Simulation summary

GaIrRuHf [F-43m, no. 216] / r2SCAN / S_vib at 50 K 9.2 J/(mol K) / S_vib at 100 K 40.8 J/(mol K) / S_vib at 200 K 95.2 J/(mol K) / S_vib at 298 K 132.0 J/(mol K) / S_vib at 600 K 200.0 J/(mol K) / S_vib at 1000 K 250.4 J/(mol K)
γ′-V2O5 [Pnma, no. 62] / r2SCAN / S_vib at 50 K 11.9 J/(mol K) / S_vib at 100 K 37.1 J/(mol K) / S_vib at 200 K 90.3 J/(mol K) / S_vib at 298 K 135.1 J/(mol K) / S_vib at 600 K 235.2 J/(mol K) / S_vib at 1000 K 317.8 J/(mol K); vs lab value: V2O5 (Pmmn): standard entropy = 131 J/(mol K) (298.15 K, evaluated compilation)
PbS [P63mc, no. 186] / r²SCAN+rVV10 / S_vib at 50 K 19.2 J/(mol K) / S_vib at 100 K 41.6 J/(mol K) / S_vib at 200 K 71.6 J/(mol K) / S_vib at 298 K 90.6 J/(mol K) / S_vib at 600 K 124.8 J/(mol K) / S_vib at 1000 K 150.2 J/(mol K); vs lab value: PbS (Fm-3m): standard entropy = 91.2 J/(mol K) (298.15 K, evaluated compilation)
Ba2LiB5O10 [P21/m, no. 11] / r2SCAN / S_vib at 50 K 25 J/(mol K) / S_vib at 100 K 79 J/(mol K) / S_vib at 200 K 182 J/(mol K) / S_vib at 298 K 272 J/(mol K) / S_vib at 600 K 493 J/(mol K) / S_vib at 1000 K 695 J/(mol K)